First-principles data

r2SCAN run on Li4Ba2Ca2SbAs3 (space group Cm) (remark: doubtful) finished: conduction-band effective mass = 0.45 m_0
r2SCAN run on Fe6AlB2 (space group Immm) finished: Fe 3d orbital occupancy per atom = 6.8, occupied Fe 3d band center relative to the Fermi level = -2.89 eV, Al 3p orbital occupancy per atom = 2.5, occupied Al 3p band center relative to the Fermi level = -4.13 eV, B 2p orbital occupancy per atom = 2.8, occupied B 2p band center relative to the Fermi level = -4.95 eV
r2SCAN run on Ti12AlSn3 (space group Pmmm) finished: net spin moment = 0.8 Bohr magnetons per atom
PBEsol run on Ga6PAs4Sb (space group P3m1) finished: wavenumber of the lowest-lying optical phonon at the Brillouin zone centre (negative if imaginary) = 33.80 1/cm
r2SCAN+rVV10 with HSE06 band edges run on 1L MoSi2N4/Tl(0001) interface (remark: this method failed a lab check: a barrier's change between two contacts, against spectra) finished: electron Schottky barrier = 0.06 eV, hole Schottky barrier = 2.317 eV
BLYP run on Ca2Cd3Cu2 (space group C2/m), biaxially strained by +0.8% in the (001) plane finished: DOS within ~0.2 eV of EF = 0.466 states/eV per atom
PET-MAD-S 1.6 (machine-learned potential) run on In2Ga4PAs5 (space group Pmm2) finished: atomic volume = 24 Å³/atom
r2SCAN with HSE06 band edges run on Cu2Al2Se3S (space group C2), substitutional F impurity at the Se site, 2a site, fractional coordinates 0, 0.73, 0, growth limit where the defect forms most readily finished: formation energy (charge +1, Fermi level at VBM) = 0.90 eV, formation energy (charge -1, Fermi level at VBM) = 4.63 eV
MS-B86bl run on Sr2Ir2Al7Cd (space group P2/m) (remark: doubtful: it includes the strain energy of another functional's geometry) finished: formation energy per atom = -0.5 eV/atom
r2SCAN with spin–orbit coupling run on Sr2Bi2O5 (space group Pnma), holes finished: Seebeck coefficient at 900 K and a carrier concentration of 1e+18 cm⁻³ = 763 uV/K, Seebeck coefficient at 900 K and a carrier concentration of 1e+19 cm⁻³ = 565 uV/K, Seebeck coefficient at 900 K and a carrier concentration of 1e+20 cm⁻³ = 367 uV/K, Seebeck coefficient at 900 K and a carrier concentration of 1e+21 cm⁻³ = 172 uV/K
r2SCAN+rVV10 and HSE06 run on CsEuBr3 (space group Pnma) finished: frequency of the strongest IR mode = 149 1/cm, integrated IR intensity (strongest peak) = 78.3 km/mol, ΣI_IR = 360 km/mol, largest ωLO among the polar modes = 176 1/cm
r2SCAN run on ZrCl, neutral Zr vacancy in a sheet, 36-atom cell (remark: doubtful) finished: work function = 4.6 eV
r2SCAN run on CrAsSe (space group P2_13), T/K = 600 finished: 3rd-order/2nd-order force ratio in percent for thermal displacements with classical statistics = 22, percent 4-phonon contribution to τ⁻¹ of heat-carrying phonons = 7, percentage of lattice thermal conductivity from wave-like tunnelling = 2
HSE06 with spin–orbit coupling run on Mo3Te2Se2S2 (space group P3m1), free holes finished: Seebeck coefficient at 600 K and a carrier concentration of 1e+18 cm⁻³ = 15 uV/K, Seebeck coefficient at 600 K and a carrier concentration of 1e+19 cm⁻³ = 16 uV/K, Seebeck coefficient at 600 K and a carrier concentration of 1e+20 cm⁻³ = 19 uV/K, Seebeck coefficient at 600 K and a carrier concentration of 1e+21 cm⁻³ = 23 uV/K
HSE06 run on Mn4Co3Ni (space group P4/mmm) (remark: doubtful: the cell isn't fully relaxed) finished: net spin moment = 2.6 Bohr magnetons per atom
r2SCAN+rVV10 run on C7H7Cl2NO2S (space group P-1) finished: magnitude of the S quadrupole coupling constant = 7.70 MHz, highest-frequency S NQR line = 3.94 MHz
r2SCAN run on anatase titania (space group I4_1/amd), F–F complex (F_O–F_O) finished: lowest energy found relative to the nearest-neighbour configuration for defects 3.73 Å apart in charge state +2 = -0.03 eV, lowest energy found relative to the nearest-neighbour configuration for defects 3.78 Å apart in charge state +2 = -0.03 eV, lowest energy found relative to the nearest-neighbour configuration for defects 3.97 Å apart in charge state +2 = 0.31 eV, lowest energy found relative to the nearest-neighbour configuration for defects 4.51 Å apart in charge state +2 = -0.03 eV
r2SCAN run on 4H-SiC (space group P63mc), Ga on Si's site next to P on C's site finished: lowest energy found relative to the nearest-neighbour configuration for defects 3.61 Å apart in charge state 0 = 0.11 eV
r2SCAN+rVV10 run on Rb3ErY2Se6 (space group C2/m) (remark: 4f levels left out) finished: distance to the convex hull = 0.0 meV per atom, density = 4.97 g/cm³
HSE06 run on zinc telluride (space group F-43m), substitutional Ti impurity at the Zn site finished: E(1+/0) - E_VBM = 0.67 eV, E_CBM - E(1+/0) = 1.65 eV
r2SCAN+rVV10 run on rhombohedral BaTiO3(11-20) covered by Sb2Se3(100) finished: work of separation W_sep = 0.55 J m⁻², shortest distance across the interface = 3.01 Å, potential step due to the interface dipole = 0.01 eV
r2SCAN, at 300 K with vibrations run on Er2SiO4Se (space group Pbcm) finished: mean atomic volume at T = 300 K (r²SCAN, lattice vibrations included) = 13.78 Å³/atom
r2SCAN+rVV10 run on KGaPu2Cl8 (space group P2/m) finished: atomic volume = 27 Å³/atom
r2SCAN run on AcMgHgH (space group P4/nmm) finished: D(EF) with spin-orbit interaction = 0.47 per eV per atom
r2SCAN run on VW2Mo (space group Immm) finished: ρ × λ (worst axis) = 10.3 ×10⁻¹⁶ Ω m²
HSE06+D3(BJ) run on C12H12Br4CuN2 (space group P-1), at 8 GPa (remark: doubtful: the cell isn't fully relaxed) finished: theoretical E_gap = 0.0 eV
r2SCAN+D3(BJ) run on C3H20N4O10 (space group Fmm2), pressure: 4 GPa finished: atomic volume = 7 Å³/atom [experimental value: C3H20N4O10 (Fmm2) at ambient pressure: volume = 8.10 Å³/atom (diffraction)]
r2SCAN run on Hf2Fe3Pt (space group P6_3/mmc) finished: dNN(Fe–Fe) = 2.39 Å, Fe–Pt nearest-neighbor distance = 2.58 Å, Hf–Pt nearest-neighbor distance = 2.94 Å
PET-MAD-S 1.6 (machine-learned potential) run on Pt3Pd3Ag3In2Ga (space group Cmm2) finished: speed of sound (shear waves, polycrystal) = 1.830 km/s, θD^el = 241.2 K
r2SCAN with HSE06 band edges run on MgBeSn2P4 (space group I-4), Mg-on-Sn antisite defect, Wyckoff position 2d (0, 0.5, 0.75), growth conditions most favorable for the defect (remark: further charges may be stable) finished: formation energy (EF = Eg/2) = 1.33 eV
r2SCAN run on BaZnAm2O5 (space group I4/mcm) finished: distance to the convex hull = 31 meV per atom, cohesive energy per atom = 5.24 eV/atom, density = 9.78 g/cm³, ΔHf (incl. SOC) = -2.798 eV/atom
r2SCAN+rVV10 run on MoO3(100) covered by Hf3Si2(110) finished: shortest distance across the interface = 2.02 Å, potential step due to the interface dipole = -2.32 eV